First-principles data

crystal; space group; case; method; remark; result; experimental value
triclinic potassium gadolinium double molybdate; -; -; r2SCAN meta-GGA; -; "quadrupole coupling size (Gd) 170 MHz; highest NQR line (Gd) 90.2 MHz"; -
hexagonal tantalum niobium carbide (TaNb2C3); P-6m2, #187; -; DFT (PBEsol); doubtful; phonon-limited resistivity at 300 K 86 μΩ cm; -
monoclinic CaInAlCl2F4; C2, #5; -; r2SCAN meta-GGA; -; "mean electronic relative permittivity 2.659; long-wavelength refractive index (mean over directions) 1.631"; -
orthorhombic Mg-Zn-Cd compound Mg3ZnCd; Imm2, #44; at 0.5 GPa; r2SCAN meta-GGA; -; "longest distance from Mg to its first shell of neighbours 3.357 Å; change in volume -1.009 %"; -
chalcopyrite silver gallium ditelluride; -; -; r2SCAN+rVV10; -; "shear modulus 17.5 GPa; Young's modulus 46.9 GPa; Poisson ratio 0.34; density 5.96 g/cm³; hydrostatic bulk modulus 49.4 GPa; universal anisotropy index 0.81"; density 6.05 g/cm³ (chalcopyrite, X-ray), bulk modulus 35.7 GPa (chalcopyrite)
hexagonal Y-Ga compound YGa2; P6/mmm, #191; -; r2SCANh; -; volume 21 Å³ per atom; volume 21.10 Å³/atom (diffraction)
TiCo4Ge3; I4/mmm; -; PET-OMat-S (machine-learned potential); without LO-TO splitting; highest zone-center phonon 270 cm⁻¹; -
FeSi-type RuSi; P213; at 300 K; r2SCAN meta-GGA; -; "frequency below which heat is carried (50%) 78 cm-1; frequency below which heat is carried (90%) 204 cm-1"; -
rhombohedral bismuth manganese indium oxide (BiMn2InO6); R3, #146; -; r2SCAN+U shifted to the HSE06 gap; -; "refractive index at long wavelengths 3.00; electronic permittivity 9.01; refractive index at 589 nm 2.11; birefringence at long wavelengths 0.045; birefringence at 589 nm 0.328; onset of direct absorption at 1 per μm 1.50 eV"; -
V3AuC; Pm-3m; -; r2SCAN meta-GGA; -; "mean Bader charge (V) 1.24 e; mean Bader charge (Au) -1.68 e; mean Bader charge (C) -2.05 e"; -
rhombohedral PbMn(SeO4)2; R32, #155; -; r2SCAN+U; -; magnetisation 0.36 T; -
tetragonal Sc-Mg-Zn compound ScMg2Zn3; P4/mmm, #123; -; r2SCAN meta-GGA; -; "nearest neighbours (Mg–Zn) 2.82 Å; nearest neighbours (Sc–Zn) 2.88 Å"; -
(10-14) rhombohedral Fe-Co compound Fe5Co2 surface; R-3m, #166; -; r2SCAN meta-GGA; -; surface energy 2.8 J/m²; -
BiMn2O2(PO4); Pnma; -; r2SCAN+U; -; formation energy -2.2 eV per atom; -
Bi12GeO20; I23; -; BEEF-vdW; -; volume 17 Å³ per atom; volume 15.82 Å³/atom (diffraction)
VCo4Pt; P6/mmm; -; r2SCAN meta-GGA; -; "mean Bader charge (V) 1.15 e; mean Bader charge (Co) -0.01 e; mean Bader charge (Pt) -1.12 e"; -
rhombohedral bismuth aluminum oxide (BiAlO3); R3m, #160; -; r2SCAN shifted to the HSE06 gap with spin–orbit coupling; -; "refractive index at 589 nm (across c) 2.39; refractive index at 589 nm (along c) 2.29"; -
Fe3CoPt6; P21/m; -; r2SCAN meta-GGA; -; calculated band gap with spin-orbit coupling 0.00 eV; -
1T-rhodium ditelluride; P-3m1, #164; -; r2SCAN meta-GGA; -; phonon-limited resistivity at 300 K 38 μΩ cm; -
monoclinic rubidium lithium molybdenum chloride (RbLiMoCl6); C2, #5; -; r2SCAN+U+rVV10; -; electron effective mass 29.00 electron masses; -
Cu2InMnSe4; I-42m; Mg substituting for In, 1 in 4; DFT (PBEsol); -; substitution energy -0.8 eV; -
monoclinic rubidium indium sulfide (RbInS2); C2/c, #15; -; r2SCAN meta-GGA; -; formation energy -1.2 eV per atom; -
Cs2S2O3·H2O; C2/m; -; r2SCAN meta-GGA; -; "electrons per atom (filled shells, Cs 5p) 6.0; band centre from the valence band top (filled shells, Cs 5p) -6.88 eV; electrons per atom (filled shells, H 1s) 0.4; band centre from the valence band top (filled shells, H 1s) -7.37 eV; electrons per atom (filled shells, S 3p) 3.0; band centre from the valence band top (filled shells, S 3p) -2.06 eV"; -
orthorhombic tin monotelluride; Pnma, #62; -; r2SCAN+rVV10; -; "highest mode slope -0.2 cm-1/GPa; highest mode Gruneisen parameter 0.00; least Gruneisen parameter of modes from 50 cm-1 -1.8; bulk modulus 24 GPa"; SnTe (cubic, Fm-3m): bulk modulus 43.5 GPa (300 K)